Sr$_{5}$Cu$_{2}$O$_{8}$ [I4/mmm], (211)-oriented surface; r²SCAN; surface energy 1.07 J/m²
HgNpSnCl$_{6}$ [P312]; r2SCAN+rVV10; electron density of states mass 14 m_e; effective density of conduction states at 300 K 1.4e+21 per cm³; distance to the next conduction band of its spin 0.00 eV; distance to the conduction bottom of the other spin 0.54 eV; hole mass 2.1 m_e; hole density of states mass 1.2 m_e
MnCo$_{2}$In$_{3}$ [Cmmm]; PBEsol; lowest optical phonon at the zone centre (negative if imaginary) 71.43 cm⁻¹
Mn$_{3}$Co, (0001)-oriented film, ~8 Å thick, outermost Co replaced by Ni; HSE06; work function 5.03 eV
KAl(CO$_{3}$)$_{2}$ [R$\bar{3}$], at T = 600 K; r²SCAN; lattice thermal conductivity 2.7 W/(m K); isotopically pure lattice thermal conductivity 2.7 W/(m K); lattice thermal conductivity in 100 nm grains 2.4 W/(m K); lattice thermal diffusivity 0.92 mm²/s; isochoric heat capacity 2.97 MJ/(m³ K); heat capacity weighted anharmonic linewidth percent of frequency 4.2
HfTiSbP [P-3m1]; r²SCAN; states at the Fermi level per eV per atom of its element (Hf 5d) 0.53; states at the Fermi level per eV per atom of its element (Ti 3d) 0.48; states at the Fermi level per eV per atom of its element (Sb 5s) 0.006; states at the Fermi level per eV per atom of its element (Sb 5p) 0.053; states at the Fermi level per eV per atom of its element (P 3p) 0.024
Ga$_{3}$BiSeTe$_{5}$ [Cm]; r2SCAN+rVV10; volume 30.9 Å³ per atom
AgHg$_{2}$AlS$_{4}$ [I$\bar{4}$2m], mercury-on-aluminum antisite (Hg$_{\mathrm{Al}}$); r2SCAN with HSE06 band edges; unpaired electrons (charge +1) 0.00; unpaired electrons (charge 0) 1; unpaired electrons (charge -1) 0.00
CuBr$_{3}$ [P$\bar{1}$]; r2SCAN+rVV10; field gradient Vzz (Cu) -10.2 ×10²¹ V/m²; field gradient's asymmetry (Cu) 0.14; quadrupole coupling size (Cu) 54.0 MHz; highest NQR line (Cu) 27.1 MHz
GaPO$_{4}$ [I$\bar{4}$]; r²SCAN; energy above hull 7 meV/atom; cohesive energy 5.24 eV/atom; density 3.07 g/cm³ [experimental value: GaPO4 (α-quartz homeotype, P3121): density 3.57 g/cm³ (single crystal, 298 K)]
kesterite-type Cu$_{2}$CoSnSe$_{4}$; r²SCAN; field gradient Vzz (Co) -0.84 ×10²¹ V/m²; field gradient's asymmetry (Co) 0.07; quadrupole coupling size (Co) 8.57 MHz; highest NQR line (Co) 1.84 MHz; field gradient Vzz (Sn) -0.60 ×10²¹ V/m²; field gradient's asymmetry (Sn) 0.10
Ba3SnO4 [Pmn21]; r²SCAN; nearest neighbours (Sn–O) 2.04 Å; nearest neighbours (Ba–O) 2.61 Å
rock-salt GaTe; LDA; volume 24.3 Å³ per atom [experimental value: GaTe (C2/m): volume 29.94 Å³/atom (diffraction)]
tetragonal germanium dioxide (110) grown on cubic ScPdSb (110); r2SCAN+rVV10; work of separation 2.03 J/m²; shortest distance across 1.97 Å; interface dipole 1.67 eV
Pt$_{2}$IrTeSe$_{5}$ [Pnma]; Boltzmann equation in r2SCAN; share of the lattice thermal conductivity that is tunnelling between modes at 300 K by the Boltzmann equation in r2SCAN 1.37 %; mean width of the phonons, as a share of their frequency, in r2SCAN at 300 K 0.3 %; mean lattice thermal conductivity at 300 K by the Boltzmann equation in r2SCAN 19.21 W/(m K)
HgTe [F-43m], +1.5% biaxial strain in the (110) plane, other dimensions held; HSE06; computed band gap 0.00 eV [experimental value: unstrained HgTe (F-43m): band gap 0.0 eV (300 K)]
CrPSe [P2$_{1}$3]; r²SCAN; energy above hull 73 meV/atom; cohesive energy 3.68 eV/atom; density 5.01 g/cm³
1T-HfS$_{2}$, uniaxial [1$\bar{1}$00] strain of +3.6%; r2SCAN+D3(BJ); lowest optical phonon at the zone centre (negative if imaginary) 145.3 cm⁻¹; mean lattice thermal conductivity at 300 K 11.99 W/(m K); lattice thermal conductivity across the c axis at 300 K 16.51 W/(m K); lattice thermal conductivity along the c axis at 300 K 2.971 W/(m K); mean lattice thermal conductivity at 300 K with a single isotope of each element 12.07 W/(m K)
HfZrO4, F migration by the interstitial mechanism, ordered ferroelectric, charge -1; RPA+ on r2SCAN's orbitals (remark: this method missed its lab check); migration barrier (along [0 0 1]) 0.82 eV
cubic In$_{2}$Ge$_{2}$O$_{7}$, uniaxial [110] strain of +2.4%; PBEsol; volume 10.6 Å³ per atom [experimental value: unstrained In2Ge2O7 (C2/m): volume 12.73 Å³/atom (300 K, diffraction)]
C30H22Co2N4O10 [P-1]; r2SCAN+rVV10; nearest neighbours (H–O) 1.00 Å; nearest neighbours (H–C) 1.08 Å; nearest neighbours (C–O) 1.26 Å; nearest neighbours (N–C) 1.34 Å; nearest neighbours (C–C) 1.38 Å; nearest neighbours (Co–O) 1.97 Å
NaCe3GeS7 [P63], at 600 K; r²SCAN; lattice thermal conductivity 1.1 W/(m K); isotopically pure lattice thermal conductivity 1.1 W/(m K); lattice thermal conductivity in 100 nm grains 0.90 W/(m K); lattice thermal diffusivity 0.60 mm²/s; isochoric heat capacity 1.78 MJ/(m³ K); heat capacity weighted anharmonic linewidth percent of frequency 4.2
Ti$_{6}$NbAlC$_{4}$ [P$\bar{6}$m2]; r²SCAN; density 4.904 g/cm³; mean distance to the nearest neighbour 2.241 Å; lattice constant a 3.047 Å; lattice constant c 19.16 Å; mean distance from the Nb site to its 12 nearest neighbours 3.053 Å
BaHf$_{15}$O$_{31}$ [P1]; r2SCAN shifted to the HSE06 gap; onset of direct absorption at 1 per μm 5.71 eV; computed onset above band gap 0.10 eV; onset of direct absorption at 10 per μm 6.35 eV; direct absorption at 589 nm 0.00 per μm; efficiency of an ideal solar cell 0.5 μm thick by direct absorption 0.0 %
NaAl2BiO6 [R3]; WC (remark: doubtful); hole mass (harmonic mean over directions) 2.936 m_e
Mg$_{2}$NbN$_{3}$ [C2/c]; HSE06; computed least direct gap 3.09 eV; density 4.17 g/cm³; energy above competing phases -131 meV/atom
TiNbO$_{4}$ [I4$_{1}$md]; r2SCAN+U; shear modulus 92.6 GPa; Young's modulus 242 GPa; Poisson ratio 0.30; density 4.97 g/cm³; hydrostatic bulk modulus 205 GPa; universal anisotropy index 1.4
Co$_{2}$PtPd [P4/mmm], (110)-oriented surface, thickness t = 7.5 Å; r²SCAN; mean distance to the nearest neighbour 2.589 Å; distance between the film's outermost nuclei 5.817 Å; shortest distance between two atoms 2.561 Å
ZrB [R$\bar{3}$m]; r²SCAN; plasma energy 3.8 eV; root mean square Fermi speed 0.50 ×10⁶ m/s; coupling weighted logarithmic mean phonon energy 24 meV; coupling weighted root mean square phonon energy 34 meV; lambda times mean square phonon energy 240 meV²; phonon energy below which half of lambda lies 24 meV
CrMnFeSb [F$\bar{4}$3m]; r²SCAN; electrons per atom (filled shells, Sb 5s) 1.5; band centre from the Fermi level (filled shells, Sb 5s) -11.32 eV; electrons per atom (filled shells, Sb 5p) 3.8; band centre from the Fermi level (filled shells, Sb 5p) -5.08 eV
Cr$_{4}$InTe$_{8}$ [F$\bar{4}$3m], up-up-down-down antiferromagnetic order; MS-PBEl; density of states within about 0.4 eV of the Fermi level 0.335 states/eV per atom; largest spin moment on one atom 3.047 μB; energy relative to the parallel start 71.80 meV per Cr atom
YSc$_{2}$ [R$\bar{3}$m]; r²SCAN; net magnetic moment 0.00 μB per atom